Calculations on Zr4SnN3 [P63/mmc] with DFT (r2SCAN) yield a mean Bader charge (Zr) of 1.72 e, a mean Bader charge (Sn) of -0.98 e and a mean Bader charge (N) of -1.96 e.
With DFT (r2SCAN), we obtain for a self-trapped hole in zircon-type LuVO4 [I41/amd] a trapping energy of 0.29 eV, a level above valence band of 0.81 eV and a distortion energy of 0.52 eV.
Calculations on Ba2Zn3Sn5 [Ibam] with DFT (r2SCAN) yield a field gradient Vzz (Ba) of 1.89 ×10²¹ V/m², a field gradient's asymmetry (Ba) of 0.27, a quadrupole coupling size (Ba) of 10.8 MHz and a highest NQR line (Ba) of 5.47 MHz.
Calculations on RbLaO2 [R-3m] with DFT (r2SCAN) yield an isochoric specific heat at 298 K of 0.353 J/(g K).
With DFT (r2SCAN), we obtain for Nb2CrB2 [P4/mbm] a volume of 11.4 Å³/atom.
Calculations on Ca3SiO [Imma] (+2% [100] uniaxial strain, lateral dimensions fixed) with GW (G0W0@r2SCAN) yield a calculated band gap of 0.92 eV. In experiments on unstrained Ca3SiO (Imma), the band gap is 0.87 eV (powder, diffuse reflectance).
Calculations on ferrous selenate [Cmcm] with r2SCAN+U yield an energy above hull of 76 meV/atom and a density of 4.36 g/cm³.
With DFT-PBEsol, we obtain for ErAgTe2 [P-421m] a density of states within about 0.2 eV of the Fermi level of 1.559 states/eV per atom, a spin polarisation near the Fermi level of -77.97 % and a largest spin moment on one atom of 2.561 μB.
With r2SCAN with HSE06 band edges, we obtain for F_{S} in Mg3ZnS4 [P-43m] (remark: further charges may be stable) a zero phonon line (hole capture at charge -1) of 3.33 eV, a relaxation energy (hole capture at charge -1) of 1.18 eV, a mean phonon energy (hole capture at charge -1) of 28 meV, a lower bound on the Huang Rhys factor (hole capture at charge -1) of 41.7, a classical barrier to nonradiative capture (hole capture at charge -1) of 0.98 eV and an emission peak if radiative (hole capture at charge -1) of 2.15 eV.
With DFT (r2SCAN), we obtain for a random alloy of ZnSi0.625Ge0.375N2 [Pna21] a mean nearest neighbour distances (Si–N) of 1.75 Å and a mean nearest neighbour distances (Ge–N) of 1.85 Å.
With sX-LDA, we obtain for ZrTeSe4 [C2/m] a calculated smallest direct gap of 0.776 eV and a hole mass (harmonic mean over directions) of 0.175 m_e.
Calculations on CaPdIrO6 [P-31c] with r2SCAN and HSE06 yield a static permittivity of 14.9.
Calculations on GaB2P3 [P3m1] with DFT (r2SCAN) yield an energy of formation of -0.26 eV/atom.
Calculations on K4MgW3O12 [P-1] with DFT (r2SCAN) yield a mean Bader basin volume (K) of 20.4 Å³, a mean Bader basin volume (Mg) of 5.0 Å³, a mean Bader basin volume (W) of 11.8 Å³ and a mean Bader basin volume (O) of 19.1 Å³.
Calculations on monoclinic Cu2SiS3 [Cc] with DFT (r2SCAN) yield a highest polar longitudinal frequency of 581 cm-1.
With r2SCAN+U+rVV10 shifted to the HSE06 gap, we obtain for Rb2NiAuBr6 [I4/mmm] a calculated onset above band gap of 0.53 eV, an onset of direct absorption at 10 per μm of 1.67 eV, a direct absorption at 589 nm of 24 per μm and an efficiency of an ideal solar cell 0.5 μm thick by direct absorption of 20.0 %.